Simulation summary

Q: What does r2SCAN meta-GGA give for Hf6NiSb2(11-20) in P-62m (terminated by 2 Hf, with NiSb2 beneath)?
A: The WF is 3.26 eV.

Task: estimate the DFT (PBEsol) result for PtNiAgAl3 in P4mm.
Answer: stiffness matrix element C33 163.3 GPa, stiffness matrix element C44 78.74 GPa, Poisson's ratio (Hill) 0.365, longitudinal wave speed cL in a polycrystal 4.897 km s⁻¹, polycrystalline shear wave velocity 2.258 km s⁻¹ and Debye temperature from elastic wave velocities 314.3 K

Q: What does DFT (PBEsol) give for LiMg4PdF12 in P2_12_12 (remark: the magnetic order is undecided)?
A: The magnetic moment is 0.06 Bohr magnetons per atom.

Q: What does HSE06 hybrid DFT give for Sc on Hf's site next to W on Hf's site in HfZrO4 in Pc (an ordered alloy)?
A: The trap level Et − Ev (+1/+2) is 0.45 eV, the trap depth Ec − Et (+1/+2) is 5.13 eV, the trap level Et − Ev (0/+1) is 3.25 eV, the trap depth Ec − Et (0/+1) is 2.33 eV, the trap level Et − Ev (-1/0) is 3.64 eV and the trap depth Ec − Et (-1/0) is 1.94 eV.

Task: estimate the r2SCAN+U result for Ag6NiF8 in R-3.
Answer: Weiss temperature -0.38 K

Q: What does r2SCAN meta-GGA give for Sr4GaTaO8 in Cmmm?
A: The r2SCAN Eg w/o SOC is 4.12 eV.

Task: estimate the r2SCAN meta-GGA result for Rh6ZnAl5 in Cmmm.
Answer: average atomic basin volume of rhodium from Bader analysis 20.5 Å³, average atomic basin volume of zinc from Bader analysis 10.3 Å³ and average atomic basin volume of aluminum from Bader analysis 5.0 Å³

Task: estimate the r2SCAN+rVV10 shifted to the HSE06 gap result for Cs2NbI4Cl2 in I4/mmm.
Answer: no(589 nm) 2.17 and n (E ∥ c, λ = 589 nm) 2.08

Q: What does vdW-DF-cx give for rutile FeF2 in P4_2/mnm?
A: The stiffness matrix element C33 is 168 GPa, the stiffness matrix element C44 is 33.4 GPa and the stiffness matrix element C66 is 74.8 GPa.
When it is measured, the C33 is 184 GPa (1.5 K).

Q: What does r2SCAN meta-GGA give for SrSbAsO6 in P312?
A: The maximum thickness-shear-mode (TSM) coupling coefficient k² is 0.9 %, the thin-film piezo coefficient e31f (max.) is 0.34 C/m2 and the maximum energy harvesting figure of merit is 1.3 GPa.

Task: estimate the r2SCAN meta-GGA result for LiNbO3-type TiNiO3 (remark: not the ground state).
Answer: formation energy per atom -2.51 eV atom⁻¹
In experiments on TiNiO3 (R-3), the formation enthalpy is -1202.4 kJ/mol (298 K).

Task: estimate the r2SCAN meta-GGA result for cubic antiperovskite Mn3CuN.
Answer: plasma frequency 3.21 eV, rms Fermi velocity ⟨v_F²⟩^(1/2) 4.06 ×10⁵ m/s, product of resistivity and mean free path 20.8 ×10⁻¹⁶ Ω m² and charge-current spin polarization Pj 46 %